HfTiC2 in P4/mmm, tetragonal was studied in GGA-PBEsol, where its minimum optical phonon frequency ω_min at the Γ point (imaginary modes negative) equals 227.3 cm^-1, its phonon-limited basal-plane resistivity at room temperature equals 17.77 μΩ-cm, its ρc (phonon-limited, 300 K) equals 16.98 μΩ-cm, its λep equals 0.229 and its average distance an electron travels between collisions at room temperature equals 16.43 nm.

Tl2Fe2Mo2O13 in P312, trigonal was studied in r²SCAN, where its mean atomic volume equals 15 Å^3/atom.

Within an optimally tuned hybrid with spin-orbit coupling, MgGa2Te4 in I-4 is found to have a theoretical band gap of 2.2 eV.

Within DFT-LDA, Cs2ZnSiO4 in I-4, tetragonal is found to have a formation energy per atom of -2.4 eV/atom.

Within GGA-PBEsol, 1T-PdTe2 (-1.2% biaxial strain in the (0001) plane) (remark: without LO-TO splitting) is found to have an ω_max(Γ) of 188 cm^-1.

NiZnP in Pnma was studied in r²SCAN, where its density equals 6.63 g/cm3, its energy relative to competing phases equals 106 meV/atom, its E_coh equals 3.45 eV/atom and its total DOS at the Fermi energy equals 0.41 per eV per atom.

In2GaAl3N6 in Cm was studied in GGA-PBE (remark: doubtful), where its directionally averaged hole effective mass (harmonic mean) equals 0.580 m₀.

Within DFT-LDA, Pb4Se3S in Pm-3m is found to have a mean atomic volume of 27 Å^3/atom.

Within r²SCAN+rVV10, K3SbSe4 in I-43m is found to have a wavenumber of the softest optical phonon of 58 cm^-1, a highest phonon frequency at Γ with the non-analytical term correction of 253 cm^-1 and an in-phase vibration frequency of K and its periodic replicas of 118 cm^-1.

Within r²SCAN, K3Y2V3O12 in Ia-3d is found to have a mean atomic volume of 15 Å^3/atom.

CsKCaSi4 in P2_1/m, monoclinic was studied in r²SCAN, where its magnetic moment equals 0.0 μB per atom.

Measurements on C (Fd-3m) find a volume of 5.67 Å³/atom (diffraction). Within AIREBO (force field), cubic diamond (C) is found to have a mean atomic volume of 6 Å^3/atom.

When NaInS2 (rhombohedral layered, R-3m) is measured, the highest zone-centre phonon is 293 cm⁻¹ (film, 300 K, Raman). NaInS2 in R-3m was studied in r²SCAN (remark: without LO-TO splitting), where its ω_max(Γ) equals 292 cm^-1.

Within r²SCAN+rVV10, Mn2RhCl6 in Pnnm, orthorhombic is found to have a density of 3.68 g/cm3, an energy relative to competing phases of 82 meV/atom and an E_coh of 3.60 eV/atom.

Within GGA-PBE, L21 Mn2CrAl is found to have a mean atomic volume of 12 Å^3/atom.

In the lab, ScB2 (P6/mmm) shows a density of 3.67 g/cm³ (AlB2 type, 298 K). Within r²SCAN, AlB2-type ScB2 is found to have a density of 3.67 g/cm3, an energy relative to competing phases of -465 meV/atom, an E_coh of 6.36 eV/atom and a total DOS at the Fermi energy of 0.28 per eV per atom.